DFT results

At the r2SCAN level, MnP-type IrSi (space group Pnma) shows a D_calc of 12.94 g/cm³, a mean nearest-neighbour (NN) spacing of 2.403 angstrom, a cell parameter a of 5.536 angstrom, a b lattice parameter of 3.268 angstrom, a unit cell dimension c of 6.252 angstrom and an average nearest-neighbor distance around Ir (CN = 10) of 2.655 angstrom. Experiment gives IrSi (Pnma) a density of 13.1 g/cm³ and a = 5.558, b = 3.211, c = 6.273 Å (diffraction, on the paper's own axes).
According to r²SCAN+rVV10, a-Al–B–Ge–O (25.3 at.% Al, 11.9 at.% B, 2.4 at.% Ge and 60.5 at.% O) (remark: a learned potential made the glass) has a material density of 2.936 g/cm³, an elastic modulus (E) of 116.768 GPa, a mean cation coordination number of 4.121, an average bond length of 1.712 angstrom and a formation energy E_f of -2.901 eV per atom.
At the r2SCAN level, Os₂TaIn (space group Fm-3m) shows a D_calc of 17.37 g/cm³, an E_hull (compound itself excluded from the hull) of 70 meV per atom and an energy of cohesion of 6.80 eV per atom.
According to r2SCAN, amorphous CoTaHf alloy (atomic ratio Co:Ta:Hf = 64:20:16) (remark: a learned potential made the glass) has a material density of 12.4 g/cm³.
At the r2SCAN level, AlB₃As₄ (space group R3m) shows a D_calc of 4.702 g/cm³, a mean nearest-neighbour (NN) spacing of 2.112 angstrom, a cell parameter a of 3.526 angstrom, a unit cell dimension c of 35.33 angstrom and an average distance from the As site to the atoms in its nearest-neighbour shell of 2.126 angstrom.
According to r²SCAN+U, Mn₂FeMoO₆ (space group Pna2₁) has a D_calc of 5.09 g/cm³.
According to r2SCAN, CoZnGa (space group Pmmm) has a D_calc of 7.31 g/cm³.
According to r²SCAN+rVV10, Co₃P₄ (space group P2₁/m) (NM calculation) has a D_calc of 5.66 g/cm³, an energy of cohesion of 4.56 eV per atom and a total density of states (TDOS) at E_F of 0.468 per eV per atom.
According to r2SCAN, CsK6NaGe6Si2 (space group Pa-3) has a D_calc of 2.78 g/cm³, an E_hull (compound itself excluded from the hull) of -11 meV per atom and an energy of cohesion of 2.74 eV per atom.
At the optB86b-vdW level, ScSF (space group Pmmn) shows a D_calc of 2.87 g/cm³ and an E_hull (compound itself excluded from the hull) of 95 meV per atom.
At the r2SCAN level, Co₆RhPd (space group Fm-3m) shows a D_calc of 9.77 g/cm³, an energy of cohesion of 4.71 eV per atom and a total density of states (TDOS) at E_F of 0.69 per eV per atom.
At the PBEsol level, Fe2Ni10AsP (space group I4/mmm) shows a D_calc of 8.396 g/cm³, a mean nearest-neighbour (NN) spacing of 2.309 angstrom, a cell parameter a of 5.060 angstrom, a unit cell dimension c of 12.43 angstrom, an average nearest-neighbor distance around P (CN = 8) of 2.235 angstrom and an average nearest-neighbor distance around As (CN = 8) of 2.297 angstrom.
According to r2SCAN, YHfIrZn (space group F-43m) has a D_calc of 11.35 g/cm³, a mean nearest-neighbour (NN) spacing of 2.922 angstrom, a cell parameter a of 6.748 angstrom and a ⟨d_NN⟩ (Hf site, 8-fold coordination) of 2.922 angstrom.
According to PBEsol, Ti3Ni2Al (space group Fd-3m) has a D_calc of 5.69 g/cm³ and a total density of states (TDOS) at E_F of 1.79 per eV per atom.
At the r2SCAN level, Ta₂CuCS₂ (space group P3m1) shows a D_calc of 9.521 g/cm³, a mean nearest-neighbour (NN) spacing of 2.225 angstrom, a cell parameter a of 3.354 angstrom, a unit cell dimension c of 8.978 angstrom and an average distance from the Ta site to the atoms in its nearest-neighbour shell of 2.323 angstrom.
According to r²SCAN+rVV10, Mn2RuTe6 (space group P-31m) has a D_calc of 7.06 g/cm³.
At the r2SCAN level, Rh₂Ag (space group P-3m1) shows a D_calc of 11.72 g/cm³, a mean nearest-neighbour (NN) spacing of 2.661 angstrom, a cell parameter a of 2.733 angstrom, a unit cell dimension c of 6.870 angstrom and an average nearest-neighbor distance around Rh (CN = 12) of 2.738 angstrom.
According to r2SCAN, Tl₂Sb₂SeS₃ (space group P-1) has a D_calc of 5.78 g/cm³, an E_hull (compound itself excluded from the hull) of 21 meV per atom and an energy of cohesion of 2.96 eV per atom.
At the r²SCAN+U level, orthorhombic Fe₂Mo₃O₁₂ shows a D_calc of 3.49 g/cm³ and an E_hull (compound itself excluded from the hull) of -12 meV per atom.
At the r2SCAN level, SrCu2O3 (space group I41/amd) shows a D_calc of 5.43 g/cm³, an E_hull (compound itself excluded from the hull) of 84 meV per atom and an energy of cohesion of 4.48 eV per atom.
According to r²SCAN+rVV10, a-SiSe (atomic ratio Si:Se = 5:95) (remark: a learned potential made the glass) has a material density of 4.10 g/cm³.
According to r²SCAN+rVV10, NbAsO₃ (space group P2₁/m) has a D_calc of 4.53 g/cm³, an E_hull (compound itself excluded from the hull) of 103 meV per atom and an energy of cohesion of 5.84 eV per atom.
At the r²SCAN+U level, CrZrSbO6 (space group P-31c) shows a D_calc of 5.85 g/cm³ and an E_hull (compound itself excluded from the hull) of 44 meV per atom.
At the r2SCAN level, ScInN₂ (space group R-3m) shows a D_calc of 6.50 g/cm³, an E_hull (compound itself excluded from the hull) of 117 meV per atom and an energy of cohesion of 5.02 eV per atom.